DFT results

r2SCAN+rVV10 run on trigonal aluminum vanadium telluride (Al2VTe4) (space group P-3m1) finished: volume = 29.9 Å^3/atom
hybrid DFT (HSE06) run on monoclinic copper vanadium oxide (Cu4VO4) (space group P2_1/m) finished: magnetization M = 0.00 μB per atom
r2SCAN shifted to the HSE06 gap run on triclinic KSb2(PO4)(SO4)2 (space group P-1) finished: direct absorption edge (α = 1 μm⁻¹) = 5.67 eV, theoretical onset–gap separation (E_onset − E_gap) = 0.05 eV, direct absorption edge (α = 10 μm⁻¹) = 5.71 eV, optical absorption coefficient for vertical transitions at a wavelength of 589 nm = 0.00 per μm, ideal solar cell efficiency for a 0.5 μm thick absorber with direct absorption only = 0.0 %
DFT (r2SCAN) run on orthorhombic copper hafnium zirconium sulfide (CuHfZrS4) (space group Imma) finished: unscreened Drude ħω_p = 3.22 eV, minimum unscreened plasma energy over polarizations = 3.07 eV, lowest bulk plasmon energy = 19.77 eV, solar absorptance αs (opaque) = 66 %, daylight transmittance of a 10 nm film = 39 %, width of the energy range where the principal components of Re ε differ in sign = 0.00 eV
r2SCAN+rVV10+SOC run on tetragonal La-Co-Al compound La2CoAl8 (space group P4/mmm), Vac_Al[0] (site 3 of 3), 33-site supercell, all Δμ = 0 relative to the elemental phases (remark: doubtful: it includes the strain energy of another functional's geometry) finished: E_f = 1.75 eV
PBE0 run on monoclinic calcium aluminum rhodium oxide (Ca3Al8RhO16) (space group Cm) finished: ρ_calc = 4.03 g/cm³, formation energy with respect to competing phases = 79 meV atom⁻¹
DFT (LDA) run on monoclinic tungsten molybdenum niobium oxide (WMo2NbO8) (space group P2/m) finished: theoretical band gap = 0.00 eV
DFT (r2SCAN) run on LaMgPd2Ga (space group I-4m2) finished: wavelength of the reflectance dip = 460 nm, reflectivity at the bottom of the spectral dip = 41 %
PET-OMat-S (machine-learned potential) run on Au7Si (space group Fm-3m) (remark: without LO-TO splitting) finished: highest-frequency Γ mode without LO–TO splitting = 142 cm-1
rVV10 run on SrPtGa2 (space group R-3m) finished: DOS near EF (about ±0.2 eV) = 0.791 states/eV per atom, average electron speed at the Fermi level = 4.369 10⁵ m/s
r2SCAN+rVV10 run on orthorhombic silver mercury tin sulfide (Ag2HgSnS4) (space group Pmn2_1) finished: shear modulus of elasticity = 12.2 GPa, E = 34.3 GPa, Poisson ratio (ν) = 0.40, ρ_calc = 5.67 g/cm³, inverse volume compressibility = 58.3 GPa, universal anisotropy index (5G_V/GR + KV/KR − 6) = 0.43 [measured: Ag2HgSnS4 (orthorhombic): density = 5.774 g/cm³ (calculated from lattice parameters, X-ray)]
AK13 run on tetragonal AgCuCdSiS4 (space group I-4) finished: orientationally averaged electronic relative permittivity εr,∞ = 5.598, mean long-wavelength refractive index = 2.366
DFT (r2SCAN) run on orthorhombic Ca-Pt-Al compound Ca2Pt3Al9 (space group Cmcm) finished: single-crystal elastic constant C11 = 253 GPa, single-crystal elastic constant C12 = 80.2 GPa, single-crystal elastic constant C13 = 46.2 GPa, single-crystal elastic constant C22 = 245 GPa, single-crystal elastic constant C23 = 53.9 GPa, single-crystal elastic constant C33 = 205 GPa
DFT (r2SCAN) run on tetragonal platinum gallium antimonide (Pt6GaSb) (space group P4/mmm) finished: formation energy from the elements = -0.33 eV/atom
DFT (r2SCAN) run on tetragonal Sc-Ti-Cu compound ScTiCu (space group P4/nmm) finished: average Bader volume of Sc = 16.6 Å3, average Bader volume of Cu = 21.5 Å3
DFT (r2SCAN) run on orthorhombic lanthanum ruthenium silicide (La2Ru3Si5) (space group Ibam) finished: average Bader volume of La = 19.6 Å3, average Bader volume of Ru = 19.3 Å3, average Bader volume of Si = 15.4 Å3
DFT (r2SCAN) run on (110) cubic Mn-Rh-Ni-Ga compound MnRhNiGa surface (space group F-43m), film thickness 8.3 Å finished: surface energy γ = 1.83 J/m^2
hybrid DFT (HSE06) run on yavapaiite-type BaGe(PO4)2 (space group C2/m), F_O, 4i site at (0.32, 0, 0.88) finished: charge-state transition level (+/-) referenced to the VBM = 4.38 eV, charge-state transition level (+/-) under the CBM = 2.16 eV
r2SCAN+rVV10 run on Al-Si-Ba-O-N glass (cation ratio Al:Si:Ba = 62:30:8, N/(N+O) = 0.34) (remark: a learned potential made the glass) finished: site-averaged Al Born charge = 2.68 e, site-averaged Ba Born charge = 2.71 e, site-averaged N Born charge = -2.23 e, site-averaged O Born charge = -1.93 e, site-averaged Si Born charge = 3.06 e
r2SCAN+rVV10 run on (201) orthorhombic K3NaMg2Si2O8 surface (space group Pca2_1) (remark: may be polar) finished: surface energy γ = 1.06 J/m^2
DFT (r2SCAN) run on Zr2PdGa3 (space group P63/mmc) finished: electric field gradient (EFG) Vzz at zirconium nuclei = 1.11 ×10²¹ V/m², EFG asymmetry (Zr) = 0.00, magnitude of e²qQ/h at the Zr site = 4.70 MHz, highest zero-field quadrupole resonance frequency of the Zr nuclei = 1.41 MHz, electric field gradient (EFG) Vzz at palladium nuclei = 2.66 ×10²¹ V/m², EFG asymmetry (Pd) = 0.00
r2SCAN+U run on trigonal cesium strontium plutonium bromide (CsSrPuBr6) (space group P-31c) finished: mean atoms-in-molecules (AIM) charge on Cs = 0.89 e, mean atoms-in-molecules (AIM) charge on Sr = 1.60 e, mean atoms-in-molecules (AIM) charge on Pu = 1.96 e, mean atoms-in-molecules (AIM) charge on Br = -0.74 e
DFT (r2SCAN) run on 24R-SiC finished: volume = 10.3 Å^3/atom [measured: volume = 10.37 Å³/atom (24-layer polytype, diffraction)]
hybrid DFT (HSE06) run on cubic SiGe2P4 (space group Fd-3m) finished: compression modulus = 101 GPa
DFT (r2SCAN) run on orthorhombic niobium nickel arsenide (NbNiAs) (space group Pnma) finished: niobium 4d density of states at the Fermi energy per eV per niobium atom = 0.24, nickel 3d density of states at the Fermi energy per eV per nickel atom = 0.15, arsenic 4s density of states at the Fermi energy per eV per arsenic atom = 0.004, arsenic 4p density of states at the Fermi energy per eV per arsenic atom = 0.040
DFT (r2SCAN) run on SnB2O3F2 (space group P31m) finished: average LO phonon energy = 57 meV
DFT (r2SCAN) run on orthorhombic scandium germanide (ScGe2) (space group Cmcm), (111) surface plane finished: adsorption energy of the undissociated NH3 molecule with the r²SCAN meta-GGA = -1.03 eV
DFT (r2SCAN) run on monoclinic Mg-Pd-In compound Mg8Pd2In (space group C2/m) finished: ħω_p = 5.28 eV, root-mean-square Fermi velocity = 8.22 ×10⁵ m/s, λ × ρ0 = 15.6 ×10⁻¹⁶ Ω m², lowest plasma frequency ωp = 4.89 eV, ωp,max = 5.81 eV, resistivity–mean free path product along the best axis = 13.6 ×10⁻¹⁶ Ω m²
DFT (r2SCAN) run on Ti4TaIr (space group C2/m) finished: mean atoms-in-molecules (AIM) charge on Ti = 0.92 e, mean atoms-in-molecules (AIM) charge on Ta = -0.88 e, mean atoms-in-molecules (AIM) charge on Ir = -2.81 e
r2SCAN+U run on FeAl2F9 (space group P-3m1), (10-10) surface, ending in half a plane of F over AlF, 2 F and FeF finished: avg. surface energy γs = 0.83 J/m^2, ESS − EV (filled surface states) = 1.08 eV, mean direction-averaged surface stress (tensile positive) = 0.2 N/m
DFT (r2SCAN) run on monoclinic NH4Y(SO4)2·H2O (space group P2_1/c) finished: single-crystal elastic constant C46 = 5.5 GPa
hybrid DFT (HSE06) run on cubic titanium gold nitride (Ti3AuN) (space group Pm-3m), +3% (001) biaxial strain, out-of-plane dimension fixed finished: lowest zone-center optical phonon frequency (negative if imaginary) = 115.8 cm-1